Computed values

Q: What does PBEsol0 give for tetragonal strontium titanate (+1% [100] uniaxial strain)?
A: The theoretical lowest direct bandgap is 4.012 eV.
In experiments on unstrained SrTiO3 (perovskite, I4/mcm), the band gap is 3.26 eV (single crystal, 3 K, optical absorption).

Q: What does PBEsol+D3(BJ) give for Cd2InSbO6 [R3] (+1.5% uniaxial strain along [0001])?
A: The theoretical lowest direct bandgap is 0.686 eV.

Task: estimate the HSE06 hybrid DFT result for PbTi3O7 [P21/m].
Answer: theoretical lowest direct bandgap 3.639 eV

Task: estimate the HSE06 hybrid DFT result for RbSrCO₃F [P-6m2] (+2% biaxial strain in (10-10), no Poisson relaxation).
Answer: theoretical lowest direct bandgap 5.822 eV

Q: What does GW (G₀W₀@HSE06) give for GeH₄ (germane) [C2/c] (under 2 GPa)?
A: The theoretical lowest direct bandgap is 8.760 eV.

Q: What does evGW@r2SCAN give for SO₃ (sulfur trioxide) [P2₁/c] (+3% biaxial strain in (010), no Poisson relaxation)?
A: The theoretical lowest direct bandgap is 10.51 eV.

Task: estimate the HSE06 hybrid DFT result for Mg₂SrUO₆ [R-3].
Answer: theoretical lowest direct bandgap 4.165 eV

Task: estimate the HSEsol result for the (010) surface of SnTaNbO₆ [Cm] (3.8 Å slab).
Answer: theoretical lowest direct bandgap 4.128 eV

Task: estimate the M06-SX result for SrO₂ (strontium peroxide) [C2/c] (applied [010]–[001] shear of +1.5%).
Answer: theoretical lowest direct bandgap 5.949 eV

Task: estimate the HISS result for ScBiFe2O6 [R3] (spins alternating (0001) planes).
Answer: theoretical lowest direct bandgap 3.656 eV and largest local spin magnetic moment μ_spin 4.035 μ_B

Task: estimate the HSE06 hybrid DFT result for MgSc₂HfN₄ [P2/m] (+2% [100] uniaxial strain).
Answer: theoretical lowest direct bandgap 0.693 eV

Task: estimate the DD-PBE0 result for Ca₄SeTe₃ [Cmmm].
Answer: theoretical lowest direct bandgap 2.540 eV